The first electron affinity of the copper atom is 1.24 eV. The first electron affinity of zinc is not positive, as its atom forms no stable anion. Gallium's first electron affinity is 0.30 eV. The measured first electron affinity of germanium is 1.23 eV.